First-principles data

FeAlO3 in #161 by HSE → calculated least direct gap 3.90 eV
NaCuHfSe2S in #63 by HSE → calculated least direct gap 1.33 eV, calculated band gap with spin-orbit coupling 1.20 eV
Fr2TeI4Br2 in I4/mmm by HSE → calculated least direct gap 2.31 eV
PH2Cl in #14 by r2SCAN+D4 → calculated least direct gap 4.05 eV
BaAg2MgV2O8 in P-3 by HSE → calculated least direct gap 4.54 eV
TlHgF2 in #12 by HSE → calculated least direct gap 2.61 eV
Fe2GeO4F in #15 by r2SCAN+U → calculated least direct gap 0.88 eV
Hg3Ta2O2F8 in #2 by HSE → calculated least direct gap 2.24 eV
ZnBeSiO4 in #24 by HSE → calculated least direct gap 6.08 eV
Ba2Fe2O5 (dibarium ferrite) in #121 by r2SCAN+rVV10 → calculated least direct gap 1.84 eV
LiY3SiSe6S in #4 by HSE → calculated least direct gap 2.75 eV
Sr2FeO4 in #64 by r2SCAN+U → calculated least direct gap 0.53 eV
RbScHfO4 in #12 by HSE → calculated least direct gap 6.46 eV, density 5.87 g/cm³, energy above competing phases -14 meV/atom
K3PdH5 in P4/mbm by GGA-PBE → calculated least direct gap 3.00 eV
NaAgCuFeO4 in #156 by r2SCAN+U → calculated least direct gap 0.93 eV
FrBaP in P4/nmm by HSE → calculated least direct gap 1.41 eV
CoMn2Cr2O8 in #44 by r²SCAN → calculated least direct gap 0.92 eV
AcTh2O4N in #160 by HSE → calculated least direct gap 4.14 eV
vacancy-ordered double perovskite rubidium hexachlorotitanate in #225 by HSE → calculated least direct gap 3.48 eV
Cs6Gd2I5Cl7 in P1 by GGA-PBE → calculated least direct gap 1.98 eV
LuAgPo2 in #156 by HSE → calculated least direct gap 1.06 eV, density 8.54 g/cm³, energy above competing phases 38 meV/atom
CoCl2 in Fd-3m by HSE → calculated least direct gap 3.84 eV [experimental value: CoCl2 (R-3m): optical gap 3.35 eV (single crystal, charge-transfer absorption edge)]
SrZn2Sb2 in #164 by HSE → calculated least direct gap 0.33 eV, density 5.58 g/cm³, energy above competing phases -57 meV/atom [experimental value: band gap 0.27 eV (polycrystal, thermal gap from the Seebeck maximum)]
Cs2PdH4 in I4/mmm by HSE → calculated least direct gap 3.81 eV
FeVOF6 in #36 by r2SCAN+rVV10 → calculated least direct gap 2.39 eV
LiBO2 (lithium metaborate) in #92 by HSE → calculated least direct gap 9.61 eV [experimental value: LiBO2 (P21/c): optical gap 7.56 eV (vacuum-UV transmission cutoff)]
VI2 (vanadium diiodide) in #166 by HSE → calculated least direct gap 3.66 eV
MnWO4 (manganese tungstate) in #13 by GGA-PBE → calculated least direct gap 1.48 eV
CaThI6 in #163 by HSE → calculated least direct gap 3.97 eV
CdTa2O6 (cadmium metatantalate) in #136 by HSE → calculated least direct gap 4.27 eV
Li4ScF7 in #216 by HSE → calculated least direct gap 9.65 eV
Al3BN4 in #6 by HSE → calculated least direct gap 5.66 eV